Computed values

Compound & Symmetry & Case & Functional & Remark & Volume [Å³/atom] & expt. \\
\hline
In2Ga4P3Sb3 & P3m1, trigonal & - & PBEsol & - & 26.0 & - \\
Li3Cu2PtO6 & C2/m & - & r²SCAN & - & 9.1 & - \\
CuCr2P2N5 & Cmc2_1, orthorhombic & - & r2SCAN+rVV10 & - & 10.1 & - \\
wurtzite HgS & - & - & optB86b-vdW & - & 26.3 & HgS (F-43m): volume = 25.05 Å³/atom (diffraction) \\
LiYSc4S8 & R3m & - & r²SCAN & - & 22.5 & - \\
Ag6(TeO6)(O2) & P-1, triclinic & - & r2SCAN+rVV10 & - & 14.7 & - \\
MgCd4S4Te & R3m & - & MACE-MPA-0 (machine-learned potential) & - & 27.6 & - \\
RbAuO2 & Cmcm & - & PBEsol & - & 21.7 & volume = 20.89 Å³/atom (diffraction) \\
Be6ZnS2Se5 & R3m, rhombohedral & - & r²SCAN & - & 17.2 & - \\
Ca2LaTaO6 & Pc, monoclinic & - & r²SCAN & - & 13.6 & - \\
TaMo2B2 & P4/mbm, tetragonal & - & r²SCAN & - & 11.8 & - \\
MgPd3H & Pm-3m, cubic & - & r²SCAN & - & 12.7 & - \\
rhombohedral KIO3 & R3m, rhombohedral & - & revPBE & it relaxed far from the starting structure & 21.6 & KIO3 (P1): volume = 17.76 Å³/atom (diffraction) \\
BeTe & P4_2/mnm, tetragonal & at 4 GPa & r²SCAN & - & 22.3 & - \\
InAl5AsSb5 & P3m1, trigonal & at 6 GPa & MS1 & - & 27.1 & - \\
CaYS2 & R-3m, rhombohedral & - & r²SCAN & - & 21.9 & - \\